Computed values

Compound, Symmetry, System, Method, Remark, Result, observed
Ca2LiCdGa6, P-4m2, 1 + 1 superlattice, PET-MAD-S 1.6 (machine-learned potential), -, bulk modulus K 53 GPa, -
bismuth copper oxytelluride, "P4/nmm, no. 129", -, LAK, doubtful: it includes the strain energy of another functional's geometry, E_f -0.60 eV atom⁻¹, -
Ca2CdZnSe2S2, "C2, no. 5", -, GGA-PBEsol, doubtful, mh* (harmonic average over directions) 3.188 m₀, -
Co14NiIr, "P4/mmm, no. 123", -, r2SCAN meta-GGA, -, occupation n_3d per Co atom 7.7; occupied Co 3d band centre relative to EF -2.95 eV; occupation n_3d per Ni atom 8.8; occupied Ni 3d band centre relative to EF -2.25 eV; occupation n_5d per Ir atom 8.1; occupied Ir 5d band centre relative to EF -3.69 eV, -
Tl2CdGeTe4, I-42m, -, HSE06 hybrid DFT, -, theoretical energy band gap 0.71 eV, -
Pb3ZrTi2O9, "Pmm2, no. 25", "interstitial H, in the growth that favours it most", r²SCAN with HSE06 band edges, -, "formation energy (charge +1, Fermi level at VBM) -1.17 eV; formation energy (charge -1, Fermi level at VBM) 4.28 eV", -
K2LiAlP2, "Ibam, no. 72", vacancy on the Al sublattice, HSE06 hybrid DFT, further charges may be stable, (3+/2+) charge transition level above the VBM 0.40 eV; (3+/2+) charge transition level below the CBM 2.25 eV; (2+/1+) charge transition level above the VBM 0.88 eV; (2+/1+) charge transition level below the CBM 1.77 eV; (1+/1−) charge transition level above the VBM 0.95 eV; (1+/1−) charge transition level below the CBM 1.69 eV, -
MoCo2Ir, Amm2, -, r2SCAN meta-GGA, -, density of states at the Fermi energy including spin-orbit interaction 0.54 per eV per atom, -
nickel selenite, "Pnma, no. 62", -, r²SCAN+U, -, theoretical energy band gap 3.38 eV, -
Sb2Se3(100) with an Al(100) overlayer, -, -, r²SCAN+rVV10, -, minimum distance across the interface d_min 2.35 Å; interface dipole Δ -0.862 eV, -
Ca2BiRhO6, "P21/c, no. 14", -, r2SCAN meta-GGA, -, K/μ 2.28; longitudinal wave speed cL 6.02 km s⁻¹; shear sound velocity 3.17 km s⁻¹; Debye velocity 3.54 km s⁻¹; Debye temperature (ΘD) 455 K; minimum lattice thermal conductivity 1.3 W m⁻¹ K⁻¹, -
BaSrSn, "Pnma, no. 62", p-type carriers, HSE06 + spin-orbit coupling, -, maximum PF/τ at 300 K 6.2 ×10¹⁰ W/(m K² s); maximum PF/τ at 600 K 12 ×10¹⁰ W/(m K² s); maximum PF/τ at 900 K 15 ×10¹⁰ W/(m K² s), -
PtN2O2, "R-3m, no. 166", -, rev-vdW-DF2, -, mean atomic volume 13.7 Å³ per atom, -
ordered GaAs0.75P0.25, "P-43m, no. 215", Mg substitutional on Ga, r²SCAN with HSE06 band edges, -, (0/1−) charge transition level above the VBM 0.04 eV; (0/1−) charge transition level below the CBM 1.63 eV, -
non-crystalline Ta0.58La0.42Ox, -, -, r²SCAN+rVV10, a learned potential made the glass, mass density ρm 7.33 g/cm^3, -
Mg2Rh3In3, "Immm, no. 71", -, r2SCAN meta-GGA, -, volume-normalized absorption cross section of a small nanosphere in water (400–700 nm) 19 μm²/μm³; volume-normalized absorption cross section of a small nanosphere in water (700–1350 nm) 7.1 μm²/μm³, -
Ba6Ir2In, "Immm, no. 71", -, r2SCAN meta-GGA, -, electron population outside the atomic regions per formula unit 0.19, -
non-crystalline Ta0.64Hf0.27Si0.09Ox, -, -, r²SCAN with HSE06's shift, a learned potential made the glass, theoretical band gap energy by the Tauc method 4.792 eV; refractive index (633 nm) 2.072, -
TiO(SeO4), "Pnma, no. 62", -, r2SCAN meta-GGA, -, occupation n_3d per Ti atom 1.9; mean energy of the filled titanium 3d states measured from the valence band edge -3.36 eV; occupation n_4p per Se atom 1.3; mean energy of the filled selenium 4p states measured from the valence band edge -6.07 eV; occupation n_2p per O atom 4.8; mean energy of the filled oxygen 2p states measured from the valence band edge -2.65 eV, -
yttrium oxytelluride, "I4/mmm, no. 139", -, r2SCAN meta-GGA, has imaginary modes, phonon ω_min (imaginary modes negative) -37 cm^-1; maximum phonon frequency 594 cm^-1; zone-center wavenumber νLO of the highest longitudinal mode 566 cm^-1, -
ZrNiGe, Pnma, -, HSE06 hybrid DFT, -, theoretical energy band gap 0.00 eV, -
KFeVS3, "P21/m, no. 11", -, r2SCAN meta-GGA, -, asymptotic Curie temperature -1520 K, -
TiPo3O8, Ia-3, -, HSE06 hybrid DFT, -, E_f -1.47 eV atom⁻¹, -
Y3O3Se, "R-3, no. 148", -, r2SCAN meta-GGA, -, wavenumber ν̃ of the most intense IR line 369 cm^-1; IR intensity of the most intense mode 3214 km/mol; combined IR intensity of all vibrational modes 6304 km/mol; largest ωLO among the polar modes 554 cm^-1, -
Ba2RhP, Amm2, -, r²SCAN+rVV10, -, reflectance at 450 nm 44 %; reflectance at 550 nm 41 %; reflectance at 633 nm 42 %; reflectance at 650 nm 44 %, -
gallium nitride, -, Mn–P defect pair (Mn_Ga–P_N), HSE06 hybrid DFT, -, "complex binding energy (Mn_Ga•• + P_N× -> (Mn_Ga–P_N)••, positive if bound) 0.89 eV; complex binding energy (Mn_Ga• + P_N× -> (Mn_Ga–P_N)•, positive if bound) 0.90 eV; complex binding energy (Mn_Ga× + P_N× -> (Mn_Ga–P_N)×, positive if bound) 0.69 eV; complex binding energy (Mn_Ga′ + P_N× -> (Mn_Ga–P_N)′, positive if bound) -0.03 eV", -
ordered Mg0.2Zn0.8O, "I-4, no. 82", -, HSE06 hybrid DFT, -, theoretical minimum direct energy gap 2.93 eV, "Mg0.2Zn0.8O (alloy, Fm-3m): smallest direct gap 4.73 eV (film, abstract says band gap)"
DyCd3, "Cmcm, no. 63", -, r2SCAN meta-GGA, -, elastic constant C11 71.6 GPa; elastic constant C12 58.2 GPa; elastic constant C13 52.9 GPa; elastic constant C22 100 GPa; elastic constant C23 32.4 GPa; elastic constant C33 125 GPa, -
Ca5In4Ge, "P4/mmm, no. 123", -, r2SCAN meta-GGA, -, Ca 3d partial density of states at the Fermi level per eV per Ca atom 0.28; In 5s partial density of states at the Fermi level per eV per In atom 0.048; In 5p partial density of states at the Fermi level per eV per In atom 0.45; Ge 4s partial density of states at the Fermi level per eV per Ge atom 0.042; Ge 4p partial density of states at the Fermi level per eV per Ge atom 0.60, -
BaPbTa2S6, "P4/mmm, no. 123", -, r2SCAN meta-GGA, doubtful, electronic DOS in a window of about ±0.2 eV centered on the Fermi energy 0.299 states/eV per atom, -
LiPmSmZn, "P4mm, no. 99", -, r2SCAN meta-GGA, -, total magnetic moment μ_tot excluding 4f electrons 0.34 μB per formula unit; magnetisation excluding the 4f contribution 0.039 T; degree of spin polarisation at the Fermi energy in per cent (4f moments omitted) 3, -
Mn3Te4, "Cmmm, no. 65", "double counting: following, bands: pbesol, kelvin: 600", PBEsol+DMFT at 600 K, -, "DMFT magnetic-ion character of the band-edge states (lesser of the two edge values, 0 if there is no gap or a broad band defines it) 0.00 %", -